First-principles data

Task: estimate the r2SCAN result for aurous sulfide (Pn$\bar{3}$m, cubic).
Answer: volume per atom 24.5 A^3/atom
In the lab, it shows a volume of 21.09 Å³/atom (diffraction).

Task: estimate the r2SCAN result for ZrGa2 (P4/mmm).
Answer: volume per atom 19.2 A^3/atom
Measurements on ZrGa2 (Cmmm) find a volume of 17.69 Å³/atom (diffraction).

Q: What does r2SCAN give for iron(III) oxyfluoride (I4$_{1}$md, tetragonal)?
A: The formation energy per atom is -2.06 eV atom⁻¹.

Task: estimate the r2SCAN result for ScFe$_{2}$Ir$_{5}$ (I4/mmm, tetragonal).
Answer: r.m.s. velocity on the Fermi surface 2.54 10⁵ m/s

Task: estimate the r²SCAN+rVV10 result for Cs$_{3}$RbS (Pm$\bar{3}$m, cubic).
Answer: formation energy per atom -0.63 eV atom⁻¹

Q: What does PBE give for scheelite-type terbium(III) arsenate?
A: The shear modulus μ is 66.1 GPa and the Young's modulus (Y) is 172 GPa.

Task: estimate the LAK result for ordered In$_{0.5}$Ga$_{0.5}$P (P3m1, trigonal) (+3.6% [0001] uniaxial strain, lateral dimensions fixed).
Answer: calculated minimum direct band gap 1.068 eV
Experimentally, unstrained In0.5Ga0.5P (alloy, F-43m) has a band gap of 1.9 eV (298 K, direct, disordered, lattice-matched to GaAs, spectroscopic ellipsometry).

Task: estimate the WC result for CsCl-type CaHg (Pm$\bar{3}$m, cubic).
Answer: calculated band gap 0.00 eV
Measurements on it find a band gap of 0 eV (B2 (CsCl type), a metal, no gap).

Task: estimate the PBEsol result for delafossite copper(I) aluminate (R$\bar{3}$m, rhombohedral) ((0001)-plane biaxial strain: -0.5%) (remark: doubtful).
Answer: out-of-plane strain normal to (0001) 0.146 %

Q: What does r²SCAN+rVV10 give for MnI$_{2}$·2H$_{2}$O (Cm, monoclinic)?
A: The theoretical density is 3.53 g/cm^3, the ΔE vs. competing phases is 40 meV/atom and the cohesive energy is 3.33 eV atom⁻¹.

Task: estimate the the Bethe-Salpeter equation (on r²SCAN's bands) result for Cs$_{3}$NaLiF$_{5}$ (Cm, monoclinic).
Answer: E$_{b}$^BSE (lowest singlet exciton) 1.459 eV, energy separation from S$_{1}$ to the first bright excitonic state 0.000 meV, total oscillator strength f$_{tot}$ of the first bright exciton 0.81 per nm³, f$_{osc}$ (first bright exciton, optimal polarization) 2.4 per nm³ and ΔE$_{ST}$ 154.3 meV

Task: estimate the r²SCAN0 result for α-calcium difluoride.
Answer: net magnetic moment μ 0.00 μ_B/atom